When Y4Hg3Zn in P4/mmm (at 8 GPa) is calculated with OFR2, the DOS within ~0.2 eV of EF is 0.896 states/eV per atom.
We ran PBEsol on La₂ErO₄Cl in P4/mmm (remark: not the ground state; doubtful: the run may have ended in a false, metastable or unconverged electronic or spin state) and found that its DOS within ~0.2 eV of EF is 0.772 states/eV per atom and its near-EF spin polarization is -100 %.
When NiPtCo₆ in Pmm2 is calculated with PBEsol, the DOS within ~0.2 eV of EF is 0.933 states/eV per atom, the near-EF spin polarization is -63.11 % and the maximum local spin moment is 1.693 Bohr magnetons.
When SnAuIrHf in I-4m2 (constrained to the HfIrRhSn lattice) is calculated with PBEsol, the DOS within ~0.2 eV of EF is 0.340 states/eV per atom and the average band velocity magnitude at EF is 3.290 10⁵ m/s.
We ran PBEsol on a (001) slab of ScYAs in P4/nmm (15.5 Å slab) and found that its DOS within ~0.2 eV of EF is 0.897 states/eV per atom.
We ran r2SCAN on Mn2ZnO6 in P-31m and found that its DOS within ~0.2 eV of EF is 0.411 states/eV per atom, its near-EF spin polarization is 100 %, its Hill shear modulus is 61.14 GPa, its polycrystalline Young's modulus (Hill) is 163.1 GPa, its elastic tensor component C11 is 306.8 GPa and its elastic tensor component C12 is 130.2 GPa.
We ran r2SCAN on SrAl5 in F-43m (on the lattice of SrMg5) (remark: doubtful) and found that its DOS within ~0.2 eV of EF is 0.557 states/eV per atom.
When InCuPd₂ in I4/mmm is calculated with PBEsol, the DOS within ~0.2 eV of EF is 0.247 states/eV per atom, the average band velocity magnitude at EF is 10.20 10⁵ m/s, the Hill shear modulus is 53.27 GPa, the polycrystalline Young's modulus (Hill) is 144.2 GPa, the elastic tensor component C11 is 210.1 GPa and the elastic tensor component C12 is 130.8 GPa.
When NbMoN in P4/nmm (-2% biaxial strain in the (001) plane) is calculated with LDA, the DOS within ~0.2 eV of EF is 0.277 states/eV per atom, the strain energy Es is 23.10 meV/atom and the mean in-plane normal stress in the tension-positive convention is -15.56 GPa.
When Ga₃YCa₂ in P4/mmm is calculated with PBEsol, the DOS within ~0.2 eV of EF is 0.429 states/eV per atom, the Hill shear modulus is 35.50 GPa, the polycrystalline Young's modulus (Hill) is 85.94 GPa, the elastic tensor component C11 is 78.14 GPa, the elastic tensor component C12 is 36.05 GPa and the elastic tensor component C13 is 34.81 GPa.
Measurements on unstrained Cu4Ti3 (I4/mmm) find an ordered moment of 0.17 μB (single crystal, for Ti, 5 K, single-crystal neutron diffraction). When Cu₄Ti₃ in I4/mmm (-2.4% axial strain in the [001] direction) is calculated with r2SCAN, the DOS within ~0.2 eV of EF is 0.393 states/eV per atom, the near-EF spin polarization is -8.53 %, the maximum local spin moment is 0.371 Bohr magnetons, the strain energy Es is 4.166 meV/atom and the uniaxial stress (+ tensile, − compressive) is -3.926 GPa.
We ran PBEsol on Zr₂NaAsTe₂ in R-3m and found that its DOS within ~0.2 eV of EF is 0.297 states/eV per atom, its Hill shear modulus is 30.88 GPa, its polycrystalline Young's modulus (Hill) is 78.38 GPa, its elastic tensor component C11 is 104.0 GPa, its elastic tensor component C12 is 36.96 GPa and its elastic tensor component C13 is 36.97 GPa.
When Au₅W in P-62m is calculated with PBEsol, the DOS within ~0.2 eV of EF is 0.584 states/eV per atom.
We ran PBEsol on a (110) slab of Sn₃Pd₄Mg₂ in C2/m (7.8 Å slab) and found that its DOS within ~0.2 eV of EF is 0.427 states/eV per atom.
We ran LDA (VWN) on AuSn2In in I4/mmm and found that its DOS within ~0.2 eV of EF is 0.410 states/eV per atom.
We ran LDA on ZnTiLaGe₂ in I-4m2 and found that its DOS within ~0.2 eV of EF is 0.840 states/eV per atom and its maximum local spin moment is 0.000 Bohr magnetons.
When CoFeTaTi in F-43m ((001) plane strained biaxially by -1%) is calculated with LDA (VWN), the DOS within ~0.2 eV of EF is 1.207 states/eV per atom, the average band velocity magnitude at EF is 2.737 10⁵ m/s, the near-EF spin polarization is 4.88 % and the maximum local spin moment is 0.648 Bohr magnetons.
When TmCsS₂ in P6₃/mmc is calculated with PBEsol, the DOS within ~0.2 eV of EF is 2.134 states/eV per atom, the near-EF spin polarization is -95.24 % and the maximum local spin moment is 1.667 Bohr magnetons.
When a (010) slab of AlIr₂Mg₂ in Immm (11.1 Å slab) is calculated with v2-sregTM, the DOS within ~0.2 eV of EF is 0.460 states/eV per atom.
We ran SOGGA on Mg3Ru in P63/mmc and found that its DOS within ~0.2 eV of EF is 0.601 states/eV per atom.
When Zn₃Ni₂Nb in P4/mmm is calculated with HSE06, the DOS within ~0.2 eV of EF is 0.361 states/eV per atom.
When TiYGe in P4/nmm is calculated with HISS, the DOS within ~0.2 eV of EF is 0.702 states/eV per atom.
We ran SG4 on CuMoVTi in F-43m and found that its DOS within ~0.2 eV of EF is 1.221 states/eV per atom, its average band velocity magnitude at EF is 2.617 10⁵ m/s, its Hill shear modulus is 57.15 GPa, its polycrystalline Young's modulus (Hill) is 155.6 GPa, its elastic tensor component C11 is 239.7 GPa and its elastic tensor component C12 is 160.4 GPa.
We ran PBEsol on Ga₃Co₂Fe in P4/mmm and found that its DOS within ~0.2 eV of EF is 0.636 states/eV per atom, its near-EF spin polarization is -29.37 % and its maximum local spin moment is 0.274 Bohr magnetons.
We ran PBEsol on NiCu₄ in C2/m (remark: doubtful: it relaxed to a cell whose proportions differ from the given one's by over 8%) and found that its DOS within ~0.2 eV of EF is 0.433 states/eV per atom, its Drude ħω_p (rms average over x, y and z) is 6.614 eV, its ab-plane unscreened plasma frequency is 6.681 eV, its bare c-axis plasma frequency ωp,c is 6.476 eV, its direction-averaged ρλ is 7.630 10⁻¹⁶ Ω m² and its resistivity–mean free path product in the basal plane is 7.510 10⁻¹⁶ Ω m².
As measured, unstrained Pt (Fm-3m) has a plasma energy of 5.1 eV and a plasma energy of 5.15 eV (Drude fit by eye to infrared optical constants). As measured, unstrained Pt (fcc, Fm-3m) has a plasma energy of 5.15 eV (optical). When face-centered cubic Pt (+3% axial strain in the [001] direction) is calculated with SCAN, the DOS within ~0.2 eV of EF is 1.609 states/eV per atom, the average band velocity magnitude at EF is 4.666 10⁵ m/s, the Drude ħω_p (rms average over x, y and z) is 9.248 eV, the ab-plane unscreened plasma frequency is 9.271 eV, the bare c-axis plasma frequency ωp,c is 9.201 eV and the direction-averaged ρλ is 3.593 10⁻¹⁶ Ω m².
When IrB₄ in R-3m is calculated with TM, the DOS within ~0.2 eV of EF is 0.421 states/eV per atom.
We ran vdW-DF-cx on a (001) slab of AgPt₄ in C2/m (12.0 Å slab) and found that its DOS within ~0.2 eV of EF is 1.506 states/eV per atom.
We ran PBEsol on Ag₅Si in P-62m and found that its DOS within ~0.2 eV of EF is 0.337 states/eV per atom.
We ran HSE06 on FeRuLaP₂ in I-4m2 and found that its DOS within ~0.2 eV of EF is 0.450 states/eV per atom.
We ran N12 on 2H-TaSe2 in P63/mmc (+2.25% shear strain between [1-100] and [0001]) and found that its DOS within ~0.2 eV of EF is 0.807 states/eV per atom.
When L12 SnPt₃ in Pm-3m (+5.4% shear deformation between [110] and [001]) is calculated with PBEsol, the DOS within ~0.2 eV of EF is 0.313 states/eV per atom, the average band velocity magnitude at EF is 3.010 10⁵ m/s, the strain energy Es is 11.40 meV/atom and the shear component of the stress tensor is 4.365 GPa.